First-principles data

Calculations on TlAlSn$_2$F$_8$ in P$\bar{1}$, #2 with r2SCAN yield a main component V$_{zz}$ of the EFG tensor at Tl of 10.2 ×10²¹ V/m², a (V$_{xx}$ − V$_{yy}$)/V$_{zz}$ at the Tl site of 0.28, a main component V$_{zz}$ of the EFG tensor at Al of -0.85 ×10²¹ V/m², a (V$_{xx}$ − V$_{yy}$)/V$_{zz}$ at the Al site of 0.72, a magnitude of the Al quadrupole coupling constant of 3.01 MHz and an Al NQR frequency ν$_{NQR}$ (highest line) of 0.834 MHz.
With SevenNet-0 (machine-learned potential), we obtain for TaNb$_2$Co$_2$Al$_7$ in Cm, #8 a heat of formation of -0.32 eV atom⁻¹.
Calculations on Ba2CdP2 in Cmc21 with r²SCAN+rVV10 yield a stiffness coefficient c$_{44}$ of 22.3 GPa, a stiffness coefficient c$_{55}$ of 32.9 GPa and a stiffness coefficient c$_{66}$ of 32.1 GPa.
With r2SCAN, we obtain for tetragonal Bi2NdNi2 in #129 a density of 10.5 g/cc.
With r2SCAN, we obtain for Sc6RuBi2 in P-62m an imaginary part of the interband dielectric function at 3 eV of 16 and an imaginary part of the interband dielectric function at 5 eV of 9.3.
Calculations on Pb(001) on MoC(10−11) (tungsten carbide structure) with r²SCAN+rVV10 yield an interfacial cleavage energy of 1.72 J m-2, a work of adhesion (capped at twice the metal surface energy) of 0.93 J m-2, an equilibrium contact angle of 0 ° and an equilibrium interface separation d$_{eq}$ of 2.34 Å.
With r²SCAN with HSE06 band edges, we obtain for Au$_2$(Se$_2$O$_5$)(SeO$_3$)$_2$ in C2/c, #15 (remark: only lower bounds) a p-type doping limit above the VBM of 0.73 eV.
Calculations on orthorhombic KSe5Sr2U in #71 with r²SCAN+rVV10 yield a heat of formation of -1.76 eV atom⁻¹.
With HSE06, we obtain for CrF2 in P42/mnm a mean atomic volume of 14.3 Å³/atom. As measured, CrF2 (P21/c) has a volume of 12.96 Å³/atom (diffraction).
Calculations on WMo2Pt in P4/mmm with PET-OMAD-S (machine-learned potential) yield an arithmetic mean of the Voigt and Reuss shear moduli of 110.8 GPa, an aggregate Young's modulus Y (VRH) of 296.5 GPa, an elastic stiffness coefficient c$_{11}$ of 377.9 GPa, an elastic stiffness coefficient c$_{12}$ of 278.2 GPa, an elastic stiffness coefficient c$_{13}$ of 266.5 GPa and an elastic stiffness coefficient c$_{33}$ of 379.2 GPa.
With r2SCAN, we obtain for Ru5Rh in Cm a d$_{NN}$(Ru–Ru) of 2.62 Å and a closest Ru–Rh contact distance of 2.64 Å.
With r2SCAN, we obtain for Ba$_2$Ni$_2$Ga in C2/c, #15 an average Bader volume of Ba of 28.8 Å^3, an average Bader volume of Ni of 22.6 Å^3 and an average Bader volume of Ga of 24.1 Å^3.
With HSE06, we obtain for V$_{Nb}$ in SrBi$_2$Nb$_2$O$_9$ in Cmc2$_1$, #36 an ε(+1/0) − E$_v$ of 0.95 eV, an E$_c$ − ε(+1/0) of 2.69 eV, an ε(0/-1) − E$_v$ of 1.45 eV, an E$_c$ − ε(0/-1) of 2.18 eV, an ε(-1/-2) − E$_v$ of 1.69 eV and an E$_c$ − ε(-1/-2) of 1.95 eV.
With r²SCAN with the RPA's correction, we obtain for a neutral O vacancy in GeSi2O6 in C2/c a RPA-corrected E$_f$(V$_X$) for the most electronegative element X of 4.44 eV.
Calculations on YRu3B2 in P6/mmm with r2SCAN yield an imaginary part of the interband dielectric function at 3 eV of 16 and an imaginary part of the interband dielectric function at 5 eV of 7.9.
Calculations on monoclinic PtRhSe4 in #12 with r²SCAN+rVV10 yield a main component V$_{zz}$ of the EFG tensor at Rh of 3.58 ×10²¹ V/m² and a (V$_{xx}$ − V$_{yy}$)/V$_{zz}$ at the Rh site of 0.21.
With r²SCAN with HSE06 band edges, we obtain for interstitial H in LaS2 in Pnma an ε(+1/0) − E$_v$ of 1.29 eV and an E$_c$ − ε(+1/0) of 0.02 eV.
Calculations on Pt$_4$AlSi$_3$ in Pm, #6 with r2SCAN yield a worst-axis resistivity scaling figure of merit ρ$_0$ × λ of 26.8 ×10⁻¹⁶ Ω m².
Calculations on the rhombohedral SrZrN$_2$(10$\bar{1}$4)/cubic CaO(100) interface with r²SCAN+rVV10 yield a work of separation (WoS) of 1.71 J m-2 and a d$_{min}$ (film–substrate) of 2.41 Å.
Calculations on Ta$_4$Ir in I4/m, #87 with r2SCAN yield a main component V$_{zz}$ of the EFG tensor at Ta of 11.4 ×10²¹ V/m², a (V$_{xx}$ − V$_{yy}$)/V$_{zz}$ at the Ta site of 0.20, a magnitude of the Ta quadrupole coupling constant of 877 MHz and a Ta NQR frequency ν$_{NQR}$ (highest line) of 187 MHz.
Calculations on HfNi$_3$Ga$_2$ in P6$_3$/mmc, #194 with r2SCAN yield a number of electrons in occupied 5d states per Hf atom of 3.0, an E$_F$-referenced center of mass of the occupied Hf 5d partial DOS of -2.86 eV, a number of electrons in occupied 3d states per Ni atom of 8.8, an E$_F$-referenced center of mass of the occupied Ni 3d partial DOS of -2.30 eV, a number of electrons in occupied 4s states per Ga atom of 1.2 and an E$_F$-referenced center of mass of the occupied Ga 4s partial DOS of -7.41 eV.
With r2SCAN, we obtain for Mg$_2$PdSi$_2$ in C2/m, #12 a heat of formation of -0.38 eV atom⁻¹.
Calculations on holes in MgGaAlTe4 in I-4 with r²SCAN + spin-orbit coupling yield a S at carrier concentration 1e+18 cm⁻³ and T = 300 K of 517 uV/K, a S at carrier concentration 1e+19 cm⁻³ and T = 300 K of 325 uV/K, a S at carrier concentration 1e+20 cm⁻³ and T = 300 K of 157 uV/K and a S at carrier concentration 1e+21 cm⁻³ and T = 300 K of 50 uV/K.
Calculations on Ba$_8$CaAu$_4$ in C2/m, #12 with r2SCAN yield a saturation magnetic polarisation J$_s$ of 0.013 T and a DOS spin polarization at E$_F$ of 8 %.